compound & space group & system & observed & theory & mean atomic volume [Å³/atom] \\
\hline
LiYSe2 & R-3m & - & - & PET-OMAD-S (machine-learned potential) & 22.2 \\
SrPbS$_{2}$ & I4$_{1}$/amd, no. 141 & - & - & r²SCAN & 27.1 \\
NbAs & P6$_{3}$/mmc, no. 194 & - & NbAs (I41md): volume 17.39 Å³/atom (diffraction) & PET-OMAD-S (machine-learned potential) & 17.4 \\
TlOCl & R-3m & - & - & r²SCAN+rVV10 & 18.8 \\
Li$_{2}$PbO$_{3}$ & C2/c, no. 15 & - & - & r²SCAN & 10.7 \\
CaRh$_{6}$SiP$_{3}$ & P-6m2, no. 187 & - & - & r²SCAN & 14.1 \\
Sc3CdC & Pm-3m & - & - & PBEsol & 18.4 \\
Sr2MnWO6 & C2/c & - & Sr2MnWO6 (P21/c): volume 12.92 Å³/atom (diffraction) & r²SCAN & 12.8 \\
Te$_{2}$O$_{5}$ & P-1, no. 2 & - & Te2O5 (P21): volume 13.85 Å³/atom (diffraction) & r²SCAN+D4 & 13.4 \\
wurtzite ZnO & P63mc & - & volume 11.90 Å³/atom (293 K, diffraction) & PBE & 12.3 \\
Th$_{2}$GaAs & P4/mmm, no. 123 & - & - & r²SCAN & 27.8 \\
rocksalt TiC & - & - & volume 10.13 Å³/atom (diffraction) & LDA & 9.7 \\
Sn$_{2}$SSe & P4/mmm, no. 123 & - & - & PBE & 26.5 \\
GaBP2 & P-4m2 & - & - & PBE & 15.9 \\
KCuAgAs$_{4}$ & F222, no. 22 & - & - & r²SCAN & 23.4 \\
LaGaSb$_{2}$ & C222$_{1}$, no. 20 & - & - & PBE & 28.2 \\
NbSiSe$_{4}$Br$_{4}$ & P-1, no. 2 & - & - & LDA & 27.7 \\
Co3AgN & Pm-3m & - & - & r²SCAN & 11.1 \\
GeSi$_{3}$ & P-4m2, no. 115 & - & - & GFN1-xTB (tight binding) & 22.6 \\
Sc$_{2}$SN & P4/mmm, no. 123 & - & - & LDA & 13.8 \\
BrCl & C2/m, no. 12 & - & - & r²SCAN+rVV10 & 32.9 \\
α-Sn & - & P = 2 GPa & Sn (Fd-3m) at ambient pressure: volume 34.19 Å³/atom (diffraction) & GFN1-xTB (tight binding) & 33.3 \\
RbCrF$_{3}$ & P3$_{1}$21, no. 152 & - & - & r²SCAN & 15.1 \\
rocksalt VC & Fm-3m, no. 225 & - & volume 9.14 Å³/atom (diffraction) & PBE & 9.0 \\